La<sub>2</sub>RhPt (P2<sub>1</sub>/m, #11) by r²SCAN -> bulk elastic modulus 84 GPa
Na<sub>2</sub>Ni<sub>5</sub>O<sub>10</sub> (P-1, #2) by r2SCAN+U -> Na-site V<sub>zz</sub> -1.19 ×10²¹ V/m², EFG asymmetry parameter η at the Na site 0.26, magnitude of the Na quadrupole coupling constant 3.00 MHz, Na NQR frequency ν<sub>NQR</sub> (highest line) 1.51 MHz
YCoC(101) slab (P4<sub>2</sub>/mmc, #131), outermost layer Co, subsurface Y and, on the other side, outermost layer Y, subsurface CoC<sub>2</sub> by r²SCAN -> mean surface energy γ 1.92 J/m^2, directionally averaged mean tensile surface stress f 1.2 N/m
BaCaMg<sub>2</sub>Au<sub>4</sub> (R-3m, #166) by r²SCAN -> shortest Mg–Au bond length 2.76 Å, shortest Ca–Au bond length 3.00 Å, shortest Ba–Au bond length 3.44 Å
Ba<sub>3</sub>La<sub>6</sub>CoRu<sub>2</sub> (P-31m, #162) by r²SCAN -> DOS within ~0.4 eV of E<sub>F</sub> 0.986 states/eV per atom
6R-CaSi<sub>2</sub> (R-3m, #166), Sr dopant on a Ca site, 1 of 8 replaced by LDA (remark: doubtful: it includes the strain energy of another functional's geometry) -> substitution energy E<sub>sub</sub> 0.2 eV
DyPdIn (P-62m, #189) by r²SCAN (remark: metallic, and in good metals electrons carry most of the heat) -> electronic thermal conductivity from the Wiedemann–Franz law at 300 K 13 W/(m·K), ratio of bulk modulus to shear modulus 3.20, speed of sound (longitudinal) 3.73 km s⁻¹, shear sound velocity 1.75 km s⁻¹, average speed of sound 1.97 km s⁻¹, θ<sub>D</sub> 211 K, amorphous limit of the lattice thermal conductivity 0.52 W/(m·K)
amorphous Ta2O5, B on Ta's site, mean over sites by r²SCAN (remark: the same calculation in HSE06 failed its lab check; a learned potential made the glass) -> ε(0/-1) − E<sub>v</sub> 1.45 eV, ε(-1/-2) − E<sub>v</sub> 0.40 eV, ε(0/-2) − E<sub>v</sub> 0.93 eV
SrGa<sub>2</sub>Se<sub>4</sub> (Cccm, #66) by r2SCAN + spin-orbit coupling -> SOC-induced valence-band spin splitting 0.00 meV, valence-band spin-splitting coefficient α 0.00 eV Å, conduction band spin-splitting energy 0.00 meV, spin-splitting strength α in the conduction band 0.00 eV Å
BaBi2S4 (Cmcm) by PBEsol -> hole conductivity effective mass (directional harmonic mean) 0.357 m_e, G<sub>Hill</sub> 23.60 GPa, aggregate Young's modulus Y (VRH) 62.42 GPa, isotropic Poisson ratio (VRH) 0.322, aggregate compressional wave velocity V<sub>P</sub> 3.853 km s⁻¹
Na3CoPd3O8 (C2/m) by r2SCAN+U shifted to the HSE06 gap -> long-wavelength refractive index 2.53, ion-clamped dielectric constant 6.42, refractive index at 589 nm 3.02, birefringence Δn at long wavelengths 0.572, refractive-index anisotropy at 589 nm 1.188, optical absorption edge at 1 μm⁻¹ (direct transitions only) 1.80 eV
Ag<sub>4</sub>ZnIn (P4/mmm, #123) by r²SCAN -> unscreened Drude plasma frequency ħω_p 8.65 eV, lowest bare plasma energy over all polarisations 8.32 eV, Q<sub>LSP</sub> (−ε′/ε″) at 633 nm 1.6, opaque-surface solar absorptance α<sub>sol</sub> 18 %, light transmittance τ<sub>v</sub> of a 10 nm layer 34 %, width of the energy range where the principal components of Re ε differ in sign 0.00 eV
Ba<sub>2</sub>CaAlGe<sub>2</sub> (Ibam, #72) by r²SCAN -> magnitude of the Ca quadrupole coupling constant 3.03 MHz, Ca NQR frequency ν<sub>NQR</sub> (highest line) 0.648 MHz, Al-site V<sub>zz</sub> 0.53 ×10²¹ V/m², EFG asymmetry parameter η at the Al site 0.62, magnitude of the Al quadrupole coupling constant 1.89 MHz, Al NQR frequency ν<sub>NQR</sub> (highest line) 0.532 MHz
CuMgP2O7 (P-1) by r2SCAN+U -> largest spin magnetic moment in an atom-centered sphere 0.75 Bohr magnetons
MnFeZnAl<sub>3</sub> (I4/mmm, #139), at the lattice parameters of MnFeAgAl<sub>3</sub> by PBEsol -> frequency of the lowest Γ-point optical mode (negative values denote imaginary frequencies) 90.43 cm-1
Ti<sub>6</sub>RhSn<sub>2</sub> (P-62m, #189) by r²SCAN -> calculated energy band gap 0.0 eV
Ga7AlN8 (Cm), at 4 GPa by r²SCAN -> distance from Al to its farthest first-shell neighbor 1.895 Å, change in cell volume -1.917 %
ZrRhPtGa (I-4m2) by r²SCAN -> Zr-site V<sub>zz</sub> -2.04 ×10²¹ V/m², EFG asymmetry parameter η at the Zr site 0.00, magnitude of the Zr quadrupole coupling constant 8.69 MHz, Zr NQR frequency ν<sub>NQR</sub> (highest line) 2.61 MHz, Rh-site V<sub>zz</sub> -4.13 ×10²¹ V/m², EFG asymmetry parameter η at the Rh site 0.00
Cr<sub>2</sub>Se<sub>3</sub> (P-31c, #163), at 600 kelvin by r²SCAN (remark: metallic, and in good metals electrons carry most of the heat; the lattice part leaves out scattering by electrons, so may be too high) -> κ<sub>L</sub>,a 3.8 W/(m·K), lattice thermal conductivity along the b axis 3.8 W/(m·K), lattice thermal conductivity along the c axis 2.3 W/(m·K)
the interface of In0.5Al0.5As on InP(001) by r²SCAN -> valence band offset E<sub>v</sub>(In<sub>0.5</sub>Al<sub>0.5</sub>As) − E<sub>v</sub>(InP) 0.15 eV, conduction band offset E<sub>c</sub>(In<sub>0.5</sub>Al<sub>0.5</sub>As) − E<sub>c</sub>(InP) 0.27 eV
Ca<sub>2</sub>ZnSbAs (P2<sub>1</sub>/m, #11) by r2SCAN+rVV10 -> ΔE<sub>hull</sub> 68 meV atom⁻¹, E<sub>coh</sub> 3.39 eV per atom, ρ 4.17 g/cm³, energy of formation including the spin-orbit interaction -0.992 eV per atom
LaCoNb<sub>2</sub>O<sub>7</sub>Br (P4/mmm, #123) by r²SCAN -> DOS within ~0.4 eV of E<sub>F</sub> 0.240 states/eV per atom, degree of spin polarisation around E<sub>F</sub> -96.45 %, maximum local spin moment 2.638 Bohr magnetons
Cd<sub>2</sub>ZnPuO<sub>6</sub> (R3, #146) by r²SCAN -> magnitude of the spin contribution to the plutonium magnetic moment in the presence of SOC 0.01 Bohr magnetons
B3 ZnO by AFQMC -> volume per atom 12 Å^3/atom [measured: ZnO (P63mc): volume = 11.90 Å³/atom (293 K, diffraction)]
C<sub>16</sub>H<sub>14</sub>N<sub>4</sub>O<sub>5</sub> (P-1, #2) by r2SCAN+rVV10 -> ΔE<sub>hull</sub> 207 meV atom⁻¹, E<sub>coh</sub> 5.15 eV per atom, ρ 1.56 g/cm³
Mg<sub>5</sub>Te<sub>4</sub>S (I-4m2, #119) by r2SCAN+rVV10 -> volume per atom 31 Å^3/atom
Sc<sub>0.25</sub>Bi<sub>0.75</sub>VO<sub>4</sub> (I4<sub>1</sub>/amd, #141), randomly substituted solid solution by HSE06 -> calculated electronic band gap E<sub>g</sub> with SOC included 3.75 eV, calculated bowing parameter b of the energy gap 1.45 eV, SOC-corrected bandgap bowing parameter 1.60 eV
CuSeO<sub>4</sub> (P2<sub>1</sub>/m, #11) by r²SCAN -> electron effective mass m<sub>e</sub>* along the a direction 5.5 m_e, effective electron mass in the b direction 12 m_e, out-of-plane (⊥ ab) electron effective mass m* 13 m_e
Pb6Ge3Si5 (R3m), on the lattice of Sn6Ge3Si5 by r²SCAN -> DOS within ~0.4 eV of E<sub>F</sub> 0.184 states/eV per atom
Gd<sub>3</sub>Si<sub>5</sub>–Ga<sub>2</sub>AsP(001) interface by r²SCAN -> interfacial energy σ -0.20 J/m^2
HfZr<sub>3</sub> (P6<sub>3</sub>/mmc, #194) by PBEsol -> magnetic moment per atom 0.0 μB per atom
Ge₄SSeTe₂ (R3̄m), P = 1.5 GPa by PBEsol -> frequency of the lowest Γ-point optical mode (negative values denote imaginary frequencies) -83.67 cm-1